Simulation summary

Na4Au2PSb (Amm2) by HISS -> lowest optical phonon at the zone centre (negative if imaginary) 44.43 cm⁻¹
Hf2Ge(101) on top of Ba4Sb2O(001) by r2SCAN+rVV10 -> shortest distance across 3.01 Å, interface dipole 1.02 eV
α-ZnP2O6 (C2/c), electrons by HSE06 + SOC -> highest power factor over relaxation time (300 K) 2.8 ×10¹⁰ W/(m K² s), highest power factor over relaxation time (600 K) 7.9 ×10¹⁰ W/(m K² s), highest power factor over relaxation time (900 K) 14 ×10¹⁰ W/(m K² s)
In2Al2NP3 (#38), (001) in-plane biaxial strain of -4.5% by HISS -> volume 18.8 Å³/atom
Sr4Bi2O9 (P21/c) by r2SCAN shifted to the HSE06 gap -> refractive index at 589 nm (along b) 2.18, refractive index at 589 nm (at 39° from c) 2.19, refractive index at 589 nm (at 14° from a) 2.22
KCdBr2F (#11) by r2SCAN+rVV10 shifted to the HSE06 gap -> onset of direct absorption at 1 per μm 4.73 eV, theoretical onset above band gap 0.28 eV, onset of direct absorption at 10 per μm 5.26 eV, direct absorption at 589 nm 0.00 per μm, efficiency of an ideal solar cell 0.5 μm thick by direct absorption 0.0 %
C16H12CdO5 (#13) by r2SCAN+rVV10 -> electrons per atom (filled shells, Cd 4d) 10, band centre from the valence band top (filled shells, Cd 4d) -7.17 eV, electrons per atom (filled shells, H 1s) 0.6, band centre from the valence band top (filled shells, H 1s) -6.28 eV, electrons per atom (filled shells, C 2p) 2.7, band centre from the valence band top (filled shells, C 2p) -5.11 eV
CeRh3 (Pm-3m) by r²SCAN -> permittivity at 633 nm (ε1) -16, permittivity at 633 nm (ε2) 21
bixbyite yttrium(III) oxide, substitutional tantalum impurity at the yttrium site (site 1 of 2), sublattice concentration 1/16 by rev-vdW-DF2 (remark: doubtful: it includes the strain energy of another functional's geometry) -> substitution energy 5.12 eV
YCuZn6 (#166) by r²SCAN -> nearest neighbours (Cu–Zn) 2.45 Å, nearest neighbours (Zn–Zn) 2.47 Å, nearest neighbours (Y–Zn) 2.99 Å
vanadium(III) sulphate (#15) by r2SCAN+U -> bulk over shear modulus 1.73, longitudinal sound speed 6.52 km/s, transverse sound speed 3.72 km/s, mean sound speed 4.14 km/s, Debye temperature 542 K, minimum lattice thermal conductivity 1.5 W/(m K)
glassy InGaZnO4, holes trapped by the film itself, site-to-site average by HSE06 (remark: this method failed its lab check; a learned potential made the glass) -> transition level above valence band (+2/+1) 1.28 eV, transition level below conduction band (+2/+1) 1.42 eV, transition level above valence band (+1/0) 0.62 eV, transition level below conduction band (+1/0) 2.07 eV, transition level above valence band (+2/0) 0.95 eV, transition level below conduction band (+2/0) 1.74 eV
HfNb3Mo2N6 (#156) by BEEF-vdW -> density of states within about 0.4 eV of the Fermi level 0.443 states/eV per atom
ScUTe3 (#63) by r2SCAN+rVV10 -> states at the Fermi level per eV per atom of its element (Sc 3d) 0.14, states at the Fermi level per eV per atom of its element (U 6d) 0.078, states at the Fermi level per eV per atom of its element (U 5f) 0.42, states at the Fermi level per eV per atom of its element (Te 5s) 0.00, states at the Fermi level per eV per atom of its element (Te 5p) 0.022
CoRh4Pt5 (#47) by r²SCAN -> nearest neighbours (Pt–Pt) 2.63 Å, nearest neighbours (Co–Rh) 2.69 Å, nearest neighbours (Rh–Rh) 2.72 Å
CdZn2Se3 (#9), hole transport by HSE06 + SOC -> Seebeck coefficient at 300 K (doping 1e+18 per cm³) 494 μV/K, Seebeck coefficient at 300 K (doping 1e+19 per cm³) 299 μV/K, Seebeck coefficient at 300 K (doping 1e+20 per cm³) 131 μV/K, Seebeck coefficient at 300 K (doping 1e+21 per cm³) 45 μV/K
CaFeO(AsO4) (P212121) by r2SCAN+U -> bulk over shear modulus 1.66, longitudinal sound speed 5.86 km/s, transverse sound speed 3.38 km/s, mean sound speed 3.75 km/s, Debye temperature 481 K, minimum lattice thermal conductivity 1.3 W/(m K)
YInSe3 (#161) by HSE06 -> theoretical smallest direct gap 1.938 eV
β-antimony(III,V) oxide (#15) by diffusion Monte Carlo on cohesion (with LDA's fixed nodes, against r2SCAN) -> correction by diffusion Monte Carlo to the cohesive energy 0.05 eV per atom
SrNiGe2 (#63) by r²SCAN -> phonon energy below which half of the resistivity at 77 K lies 12 meV
Sr3NbFe2O9 (#164) by HSE06 -> density of states within about 0.4 eV of the Fermi level 0.086 states/eV per atom, spin polarisation near the Fermi level 100 %, largest spin moment on one atom 3.928 μB
Cr-jarosite KCr3(SO4)2(OH)6 by r2SCAN+U -> quadrupole coupling size (Cr) 18.7 MHz, highest NQR line (Cr) 9.35 MHz, field gradient Vzz (H) 3.87 ×10²¹ V/m², field gradient's asymmetry (H) 0.08, quadrupole coupling size (H) 0.268 MHz, highest NQR line (H) 0.206 MHz; vs measured: quadrupole coupling = 0.214 MHz (for H, for ²H, by magic-angle-spinning NMR, on a deuterated powder)
PmBi2PuO8 (#12) by r²SCAN -> volume 16.8 Å³/atom
Sr3In4Pb (#63) by r²SCAN -> volume 31.6 Å³/atom